First-principles data

When V<sub>P</sub> in Ca<sub>3</sub>InP<sub>3</sub> in Pnma, no. 62 (Wyckoff 4c, x = 0.25, y = 0.25, z = 0.63) is calculated with r²SCAN with HSE06 band edges (remark: further charges may be stable), the no-phonon line energy for electron trapping by the defect in charge state +3 is 1.40 eV, the Franck–Condon relaxation energy on electron trapping by the +3 charge state is 0.49 eV, the average phonon energy for electron capture in charge state +3 is 19 meV, the classical activation energy for non-radiative electron capture by a centre of charge +3 is 0.42 eV, the photoluminescence peak energy for radiative recombination of a conduction-band electron with the defect in charge state +3 is 0.91 eV and the emission FWHM at 300 K for electron capture in charge state +3 is 0.38 eV.
We ran DFT (LDA) on half-Heusler ZrPdGe and found that its m<sub>e</sub>* is 0.69 m₀.
We ran DFT (r2SCAN) on dithallium chromate (Tl<sub>2</sub>CrO<sub>4</sub>) in Pnma, no. 62 and found that its distance to the convex hull is 0.0 meV atom⁻¹, its cohesion energy is 4.26 eV atom⁻¹, its mass per unit volume is 6.93 g/cc and its SOC-corrected formation energy is -1.488 eV atom⁻¹. In experiments on it, the density is 6.91 g/cm³ and the formation enthalpy is -225.8 kcal/mol (298 K).
We ran DFT (r2SCAN) on BaMg<sub>2</sub>N<sub>2</sub> in P-3m1, no. 164 (pressure: 12 GPa) and found that its calculated bandgap is 1.18 eV.
When KPdHfF<sub>7</sub> in Pnna, no. 52 is calculated with DFT (r2SCAN), the net spin moment is 0.00 μB/atom.
When N<sub>O</sub> in ScIn(BO<sub>3</sub>)<sub>2</sub> in R-3, no. 148 is calculated with DD-RSH-CAM, the trap level E<sub>t</sub> − E<sub>v</sub> (0/-) is 4.24 eV and the trap depth E<sub>c</sub> − E<sub>t</sub> (0/-) is 3.40 eV.
When La<sub>3</sub>Mg<sub>3</sub>TlIn<sub>2</sub> in P-62m, no. 189 is calculated with DFT (r2SCAN), the abs. cross section per particle volume (small sphere in water, 400–700 nm) is 17 μm²/μm³ and the abs. cross section per particle volume (small sphere in water, 700–1350 nm) is 3.4 μm²/μm³.
When Sn<sub>2</sub>MoO<sub>4</sub> in P1, no. 1 is calculated with r²SCAN+rVV10, the net spin moment is 0.00 μB/atom.
We ran HSE06+D3 on xenon (Xe) in P6<sub>3</sub>/mmc, no. 194 (pressure: 1.5 GPa) and found that its volume change is -28.77 %.
We ran DFT (r2SCAN) on W<sub>2</sub>FeRh<sub>9</sub> in P4/mmm, no. 123 and found that its distance between the nearest tungsten and rhodium atoms is 2.63 Å, its distance between nearest rhodium atoms is 2.69 Å and its distance between the nearest iron and rhodium atoms is 2.70 Å.
When the (001) surface of LaPd2Ga2 in P4/nmm (ending in Ga over 2 Pd) is calculated with DFT (r2SCAN), the vacuum work function is 4.47 eV.
We ran DFT (r2SCAN) on Y4Ga5Si2 in P2/m and found that its unscreened Drude plasma frequency ħω_p is 3.74 eV, its minimum unscreened ħω_p over polarizations is 3.57 eV, its ħω of the lowest plasmon is 14.30 eV, its absorptance averaged over the solar spectrum in the opaque limit is 44 %, its visible light transmission (VLT) through a 10 nm film is 26 % and its hyperbolic bandwidth is 0.00 eV.
We ran DFT (r2SCAN) on Sc<sub>4</sub>TiN<sub>5</sub> in I4/m, no. 87 and found that its mass per unit volume is 4.54 g/cc, its energy relative to the most stable decomposition products is 7 meV atom⁻¹, its cohesion energy is 6.60 eV atom⁻¹ and its D(E<sub>F</sub>) is 0.17 per eV per atom.
We ran r²SCAN+rVV10 on K<sub>2</sub>NaAsI<sub>6</sub> in R3, no. 146 and found that its sodium electric field gradient (V<sub>zz</sub>) is 0.199 ×10²¹ V/m², its asymmetry parameter η of the Na EFG tensor is 0.00, its Na quadrupolar coupling constant C<sub>Q</sub> (absolute value) is 0.501 MHz, its highest pure quadrupole resonance frequency of sodium is 0.250 MHz, its arsenic electric field gradient (V<sub>zz</sub>) is -0.32 ×10²¹ V/m² and its asymmetry parameter η of the As EFG tensor is 0.00.
We ran Stillinger-Weber (force field) on CdHgZn3Se5 in R3m and found that its arithmetic mean of the Voigt and Reuss shear moduli is 26.64 GPa, its VRH Young's modulus is 69.75 GPa, its second-order elastic constant C<sub>11</sub> is 108.6 GPa, its second-order elastic constant C<sub>12</sub> is 46.48 GPa, its second-order elastic constant C<sub>13</sub> is 37.50 GPa and its second-order elastic constant C<sub>33</sub> is 91.62 GPa.
We ran HSE06 + spin-orbit coupling on Y<sub>2</sub>CH<sub>2</sub> in P-3m1, no. 164 and found that its conductivity-to-relaxation-time ratio (undoped, a direction, 300 K) is 11 ×10¹⁸ per Ω m s, its conductivity-to-relaxation-time ratio (undoped, a direction, 600 K) is 13 ×10¹⁸ per Ω m s, its conductivity-to-relaxation-time ratio (undoped, a direction, 900 K) is 16 ×10¹⁸ per Ω m s, its σ<sub>cc</sub>/τ at zero doping and T = 300 K is 16 ×10¹⁸ per Ω m s, its σ<sub>cc</sub>/τ at zero doping and T = 600 K is 19 ×10¹⁸ per Ω m s and its σ<sub>cc</sub>/τ at zero doping and T = 900 K is 23 ×10¹⁸ per Ω m s.
When Na3Sr2MoO6 in C2/m is calculated with r²SCAN+U, the average Bader volume per Na atom is 8.8 Å3, the average Bader volume per Sr atom is 16.6 Å3, the average Bader volume per Mo atom is 9.7 Å3 and the average Bader volume per O atom is 16.7 Å3.
We ran DFT (r2SCAN) on Zn2Ga3Al in Cmmm and found that its hyperbolic bandwidth is 0.00 eV and its average imaginary part of the interband relative permittivity (800–2500 nm) is 33.
When PbSnHgSe<sub>3</sub> in P2<sub>1</sub>/m, no. 11 is calculated with hybrid DFT (HSE06), the formation energy from the elements is -0.36 eV atom⁻¹.
When ε-iron monosilicide is calculated with OFR2, the lattice parameter along the a axis is 4.404 Å. When it is measured, a = 4.487 Å (single crystal, powder X-ray diffraction).
We ran DFT (r2SCAN) on SrZnOTe in P63mc (at 300 K) and found that its phonon thermal conductivity along the a axis is 5.9 W/m·K, its lattice thermal conductivity along the b axis is 5.9 W/m·K and its lattice thermal conductivity along the c axis is 2.3 W/m·K.
We ran DFT (r2SCAN) on La<sub>2</sub>IrPd<sub>3</sub>Al<sub>4</sub> in P-4m2, no. 115 and found that its mean net atomic charge of La from Bader analysis is 1.57 e, its mean net atomic charge of Ir from Bader analysis is -2.43 e, its mean net atomic charge of Pd from Bader analysis is -2.24 e and its mean net atomic charge of Al from Bader analysis is 1.50 e.
When C<sub>10</sub>H<sub>8</sub>ClCuN<sub>2</sub>S in P-1, no. 2 is calculated with hybrid DFT (HSE06), the clamped-ion dielectric permittivity ε(∞) is 3.40, the refractive index is 1.84, the birefringence is 0.266, the sub-gap reflectivity R is 0.088 and the high-frequency polarizability α<sub>∞</sub> is 26.4 Å³ per formula unit.
When Hf<sub>2</sub>ZrTe<sub>5</sub>Se in Cm, no. 8 is calculated with r²SCAN+D3(BJ), the formation energy from the elements is -1.10 eV atom⁻¹.
When PbFeF<sub>5</sub> in C2/c, no. 15 is calculated with r²SCAN+U, the net spin moment is 0.00 μB/atom.
We ran DFT-PBEsol on Ga<sub>2</sub>ZnN in Cmcm, no. 63 and found that its formation energy from the elements is 0.10 eV atom⁻¹.
When Mg<sub>8</sub>Au<sub>2</sub>Ga<sub>3</sub> in Cmmm, no. 65 is calculated with DFT (r2SCAN), the spectral reflectance R(λ) at 450 nm is 65 %, the spectral reflectance R(λ) at 550 nm is 73 %, the spectral reflectance R(λ) at 633 nm is 77 % and the spectral reflectance R(λ) at 650 nm is 77 %.
We ran DFT (r2SCAN) on NiPt<sub>4</sub>Cu<sub>3</sub> in I4/mmm, no. 139 and found that its shear modulus G is 71.9 GPa, its E is 195 GPa, its lateral contraction ratio ν is 0.35, its mass per unit volume is 16 g/cc, its inverse volume compressibility is 218 GPa and its A<sub>U</sub> is 1.0.
We ran DFT (r2SCAN) on TiNb<sub>3</sub>In in C2/m, no. 12 and found that its V/N is 18.5 Å3/atom.
We ran DFT-PBEsol on Sn<sub>3</sub>Si<sub>3</sub>Ge<sub>8</sub> in Cm, no. 8 and found that its calculated bandgap is 0.00 eV.
We ran DFT (r2SCAN) on indium antimonate (InSbO<sub>4</sub>) in Cmmm, no. 65 (evaluated at temperature T = 600 K) and found that its median MFP of heat-carrying phonons is 25 nm, its v<sub>median</sub> of heat-carrying phonons is 3.6 km s⁻¹ and its median lifetime of heat-carrying phonons is 7.2 ps.
When V<sub>4</sub>AuC<sub>2</sub>As in P-6m2, no. 187 is calculated with DFT (r2SCAN), the magnetic moment at the Au site is 0.05 μB.